1. LiSnSb [P4/nmm]: r2SCAN volume 24.2 Å³ per atom
2. MnCo2B (manganese cobalt boride) [Pnma, no. 62]: PBE largest atomic moment 2.60 μB, magnetisation 1.52 T, size of the spin polarisation at Fermi level 21 %, lead of parallel spins over the best other order 68 meV per magnetic atom
3. Cs4H3F [Pm-3m, no. 221]: WC (remark: doubtful: it includes the strain energy of another functional's geometry) energy of mixing from CsF and CsH in the Fm-3m structure 4.515 meV/atom
4. ZrCoAl5 intermetallic [P4/mmm, no. 123]: r2SCAN computed band gap 0.00 eV
5. Li3ScS3 (lithium scandium sulfide) [P63mc, no. 186]: r2SCAN volume 16.4 Å³ per atom
6. KAl2Ge (potassium aluminum germanide) [P4/nmm, no. 129]: r2SCAN bulk modulus 29 GPa, shear modulus 10 GPa, Young's modulus 26 GPa
7. NdBO3 [Pnma]: a learned potential, quasi-harmonic to first order, on a structure that the potential relaxed and DFT didn't mean linear thermal expansion at 300 K by a learned potential 11.4 10⁻⁶/K, mean Grüneisen parameter at 300 K by a learned potential 1.70, thermal pressure coefficient at 300 K by a learned potential 4.04 MPa/K, thermal expansion along a at 300 K by a learned potential 18.2 10⁻⁶/K, thermal expansion along b at 300 K by a learned potential 9.1 10⁻⁶/K, thermal expansion along c at 300 K by a learned potential 6.9 10⁻⁶/K
8. ScZrSi2 [Amm2]: r2SCAN volume 17.8 Å³ per atom
9. cesium tellurium iodide [Fm-3m, no. 225]: optB86b-vdW formation energy -0.86 eV per atom
10. ordered In0.5Ga0.25Al0.25N [P3m1, no. 156]: PBEsol computed band gap 0.37 eV
11. VMoH4 (vanadium molybdenum hydride) [P4/mmm, no. 123]: r2SCAN density 6.11 g/cm³, energy above competing phases 21 meV/atom, cohesive energy 3.39 eV/atom, states at Fermi level 0.40 per eV per atom
12. rock-salt lutetium nitride: PBE density of states within about 0.4 eV of the Fermi level 0.039 states/eV per atom
13. w-indium nitride, at 3 GPa: TPSS volume 15.6 Å³ per atom; vs experiment: InN (P63mc) at ambient pressure: volume = 15.39 Å³/atom (diffraction)
14. α-zirconium nitride chloride: vdW-DF-cx magnetic moment 0.00 μB per atom
15. BaRh2SbAs [I4mm]: r2SCAN density 7.72 g/cm³, cohesive energy 4.52 eV/atom, states at Fermi level 0.64 per eV per atom
16. Cs2AgCrCl6 double perovskite [Fm-3m, no. 225]: r2SCAN+rVV10 magnetic moment 0.00 μB per atom
17. Nb3N2 [R-3c]: r2SCAN shear modulus 129.5 GPa, Young's modulus 338 GPa
18. lithium thiophosphate [Pna21, no. 33]: r2SCAN formation energy -1.07 eV per atom
19. zinc-blende boron phosphide [F-43m, no. 216], -1% axial strain in the [111] direction: MACE-MPA-0 (machine-learned potential) volume 11.5 Å³ per atom; vs experiment: unstrained BP (F-43m): volume = 11.77 Å³/atom (diffraction)
20. double perovskite K2LiInF6: HSE06 computed least direct gap 7.87 eV
21. sodium orthovanadate [I-42m, no. 121]: r2SCAN magnetic moment 0.00 μB per atom
22. Ag2BrCl [P4/mmm]: optB88-vdW elastic Debye temperature 142.2 K
23. lead titanate [P4mm, no. 99]: PBEsol volume 12.5 Å³ per atom; vs experiment: volume = 12.68 Å³/atom (298 K, diffraction)
24. CaZn2P2 (calcium zinc phosphide) [P-1, no. 2], neutral missing calcium atom, biaxially strained by +1.5% in the (10-10) plane, cell of 30 atoms: PBEsol computed widest gap near the Fermi level 0.654 eV, computed gap between filled and empty levels 0.000 eV